{"formula": "YCoSi", "sg": "Pnma", "xc": "r²SCAN", "cell volume per atom [A^3/atom]": 16.8}
{"formula": "intermetallic Ti2Cu3Al", "sg": "P63/mmc", "xc": "r²SCAN", "cell volume per atom [A^3/atom]": 13.9}
{"formula": "Na5AgBiAs (sodium silver bismuth arsenide)", "sg": "P-6m2", "xc": "r²SCAN", "cell volume per atom [A^3/atom]": 25.8}
{"formula": "Mg2Pb", "sg": "Fm-3m", "experiment": "volume 26.38 Å³/atom (293 K, diffraction)", "xc": "LDA", "cell volume per atom [A^3/atom]": 25.5}
{"formula": "D022 NbPd3", "sg": "I4/mmm", "experiment": "volume 14.90 Å³/atom (diffraction)", "xc": "LDA", "cell volume per atom [A^3/atom]": 14.6}
{"formula": "KTcO(PO4)", "sg": "P4122", "xc": "r²SCAN", "cell volume per atom [A^3/atom]": 14.2}
{"formula": "intermetallic Y2Fe2Ni15", "sg": "R-3m", "xc": "GGA-PBE", "cell volume per atom [A^3/atom]": 12.7}
{"formula": "GeAs4Te4", "sg": "P-3m1", "xc": "r2SCAN+rVV10", "cell volume per atom [A^3/atom]": 25.7}
{"formula": "TlNbO3 (thallium niobium oxide)", "sg": "Ima2", "xc": "GGA-PBEsol", "cell volume per atom [A^3/atom]": 15.1}
{"formula": "rock-salt CaS", "case": "(001) biaxial strain, ε = +1.5%", "experiment": "unstrained CaS (Fm-3m): volume 23.03 Å³/atom (diffraction)", "xc": "GGA-PBE", "cell volume per atom [A^3/atom]": 24.0}
{"formula": "ordered Ga0.5Al0.5N", "sg": "R3m", "case": "at 3 GPa", "xc": "PET-MAD-S 1.6 (machine-learned potential)", "cell volume per atom [A^3/atom]": 10.7}
{"formula": "Al3GaTe4", "sg": "I-42m", "xc": "PET-MAD-S 1.6 (machine-learned potential)", "cell volume per atom [A^3/atom]": 27.9}
{"formula": "Pt", "case": "(001) biaxial strain, ε = -3%", "experiment": "unstrained Pt (Fm-3m): volume 15.08 Å³/atom (diffraction)", "xc": "EAM (force field)", "cell volume per atom [A^3/atom]": 14.9}
{"formula": "Sn2Ta2O7 (tin tantalum oxide)", "sg": "Cc", "experiment": "Sn2Ta2O7 (Fd-3m): volume 13.04 Å³/atom (diffraction)", "xc": "r²SCAN", "cell volume per atom [A^3/atom]": 13.9}
{"formula": "spinel CdIn2Se4", "sg": "Fd-3m", "xc": "HSE", "cell volume per atom [A^3/atom]": 26.7}
{"formula": "PdPtGe (palladium platinum germanide)", "sg": "I-4m2", "xc": "rVV10", "cell volume per atom [A^3/atom]": 17.6}
{"formula": "TaSi3C4", "sg": "P3m1", "xc": "PET-OMAD-S (machine-learned potential)", "cell volume per atom [A^3/atom]": 11.3}
{"formula": "intermetallic ErPdSn2", "sg": "Cmcm", "xc": "GGA-PBE", "cell volume per atom [A^3/atom]": 22.8}
{"formula": "full-Heusler Ru2HfSn", "xc": "GGA-PBE", "cell volume per atom [A^3/atom]": 16.8}
{"formula": "HfNbC2 (hafnium niobium carbide)", "sg": "P4/mmm", "xc": "GGA-PBEsol", "cell volume per atom [A^3/atom]": 11.6}
{"formula": "In3GaSc2N6 (indium gallium scandium nitride)", "sg": "Cm", "xc": "r²SCAN", "cell volume per atom [A^3/atom]": 14.5}
{"formula": "ordered Ga0.5In0.5N", "sg": "P-4m2", "xc": "GGA-PBE", "cell volume per atom [A^3/atom]": 14.0}
{"formula": "Li2ZnAl2O5", "sg": "P21", "xc": "r²SCAN", "cell volume per atom [A^3/atom]": 10.4}
{"formula": "LuOCl", "sg": "P4/nmm", "xc": "HSE", "cell volume per atom [A^3/atom]": 18.7}
{"formula": "HfZr2TiN4 (hafnium zirconium titanium nitride)", "sg": "P4/mmm", "xc": "PET-OMat-S (machine-learned potential)", "cell volume per atom [A^3/atom]": 11.5}
{"formula": "CoPt3Sn2Se12 (cobalt platinum tin selenide)", "sg": "P2", "xc": "r2SCAN+rVV10", "cell volume per atom [A^3/atom]": 22.8}
{"formula": "LuNi2B2C", "sg": "I4/mmm", "xc": "CHGNet 0.3.0 (machine-learned potential)", "cell volume per atom [A^3/atom]": 10.4}
{"formula": "GaAl2P3 (gallium aluminum phosphide)", "sg": "I-4m2", "case": "+0.8% strain applied along the [001] axis", "xc": "r2SCAN+D3(BJ)", "cell volume per atom [A^3/atom]": 20.4}
{"formula": "α-B", "sg": "R-3m", "case": "at 2.5 GPa", "experiment": "B (R-3m) at ambient pressure: volume 7.32 Å³/atom (diffraction)", "xc": "GGA-PBEsol", "cell volume per atom [A^3/atom]": 7.1}
{"formula": "Li2TiN2 (lithium titanium nitride)", "sg": "P-3m1", "xc": "optB86b-vdW", "cell volume per atom [A^3/atom]": 8.8}
{"formula": "K2TlAs5S9", "sg": "P1", "xc": "r2SCAN+rVV10", "cell volume per atom [A^3/atom]": 26.6}
{"formula": "KLi4Br5", "sg": "Cmc21", "xc": "r2SCAN+rVV10", "cell volume per atom [A^3/atom]": 27.6}